Simulation summary

Ru₂Mg₃ (#213) was studied in r²SCAN, where its plasma energy equals 2.1 eV, its root mean square Fermi speed equals 0.27 ×10⁶ m/s, its states of both spins at Fermi level equals 0.39 per eV per atom, its electron phonon coupling lambda equals 0.26, its transport electron phonon coupling equals 0.26 and its phonon energy below which half of the transport coupling lies equals 20 meV.
In₃Se₂ (#166) was studied in r²SCAN, where its plasma energy equals 3.6 eV, its root mean square Fermi speed equals 0.77 ×10⁶ m/s, its states of both spins at Fermi level equals 0.23 per eV per atom, its electron phonon coupling lambda equals 0.48, its transport electron phonon coupling equals 0.48 and its phonon energy below which half of the transport coupling lies equals 9.8 meV.
Within r²SCAN, CrB-type vanadium monoboride (#63) is found to have a plasma energy of 4.2 eV, a root mean square Fermi speed of 0.45 ×10⁶ m/s, a coupling weighted logarithmic mean phonon energy of 43 meV, a coupling weighted root mean square phonon energy of 50 meV, a lambda times mean square phonon energy of 500 meV² and a phonon energy below which half of lambda lies of 40 meV.
Au₃RhHf₂ (#99) was studied in r²SCAN, where its plasma energy equals 3.4 eV, its root mean square Fermi speed equals 0.42 ×10⁶ m/s, its coupling weighted logarithmic mean phonon energy equals 6.9 meV, its coupling weighted root mean square phonon energy equals 9.8 meV, its lambda times mean square phonon energy equals 58 meV² and its phonon energy below which half of lambda lies equals 7.2 meV.
Pb₃Li₈ (#166) was studied in PBEsol with spin–orbit coupling, where its plasma energy (a) equals 4.2 eV and its plasma energy (c) equals 2.7 eV.
GaPdHf (#190) was studied in PBEsol with spin–orbit coupling, where its plasma energy equals 1.8 eV, its root mean square Fermi speed equals 0.23 ×10⁶ m/s, its states of both spins at Fermi level equals 0.38 per eV per atom, its electron phonon coupling lambda equals 0.50, its transport electron phonon coupling equals 0.60 and its phonon energy below which half of the transport coupling lies equals 9.4 meV.
PtB (platinum monoboride) (#164) was studied in PBEsol with spin–orbit coupling, where its plasma energy equals 2.6 eV, its root mean square Fermi speed equals 0.57 ×10⁶ m/s, its coupling weighted logarithmic mean phonon energy equals 13 meV, its coupling weighted root mean square phonon energy equals 36 meV, its lambda times mean square phonon energy equals 130 meV² and its phonon energy below which half of lambda lies equals 10 meV.
Within r²SCAN, WTa₃ (#71) is found to have a plasma energy of 6.8 eV, a root mean square Fermi speed of 0.61 ×10⁶ m/s, a states of both spins at Fermi level of 0.85 per eV per atom, an electron phonon coupling lambda of 0.53, a transport electron phonon coupling of 0.50 and a phonon energy below which half of the transport coupling lies of 16 meV.
Sn₂AuIr (#164) was studied in PBEsol with spin–orbit coupling, where its plasma energy equals 6.2 eV, its root mean square Fermi speed equals 0.85 ×10⁶ m/s, its states of both spins at Fermi level equals 0.41 per eV per atom, its electron phonon coupling lambda equals 0.47, its transport electron phonon coupling equals 0.47 and its phonon energy below which half of the transport coupling lies equals 7.8 meV.
Within r²SCAN, Zn₃Pr (#62) is found to have a plasma energy of 3.2 eV, a root mean square Fermi speed of 0.35 ×10⁶ m/s, a coupling weighted logarithmic mean phonon energy of 9.6 meV, a coupling weighted root mean square phonon energy of 12 meV, a lambda times mean square phonon energy of 110 meV² and a phonon energy below which half of lambda lies of 9.6 meV.
Experimentally, CuS (P63/mmc) has a plasma energy of 4.02 eV (nanostructure, Drude fit). Within r²SCAN, orthorhombic copper(II) sulfide (#63) is found to have a plasma energy of 3.4 eV, a root mean square Fermi speed of 0.52 ×10⁶ m/s, a states of both spins at Fermi level of 0.28 per eV per atom, an electron phonon coupling lambda of 0.35, a transport electron phonon coupling of 0.35 and a phonon energy below which half of the transport coupling lies of 7.1 meV.
Al₂Co₂Si (#164) was studied in r²SCAN, where its plasma energy equals 5.0 eV, its root mean square Fermi speed equals 0.46 ×10⁶ m/s, its coupling weighted logarithmic mean phonon energy equals 27 meV, its coupling weighted root mean square phonon energy equals 30 meV, its lambda times mean square phonon energy equals 230 meV² and its phonon energy below which half of lambda lies equals 28 meV.